- D8₈ Mn5Si3: B3LYP local spin moment on Mn 3.50 Bohr magnetons [experiment: ordered moment = 2.3 μB (for Mn, the largest of the sites' moments)]
- tetragonal dimanganese antimonide: HSEsol local spin moment on Mn 4.50 Bohr magnetons [experiment: ordered moment = 3.87 μB (single crystal, for Mn, single-crystal neutron diffraction extrapolated to 0 K)]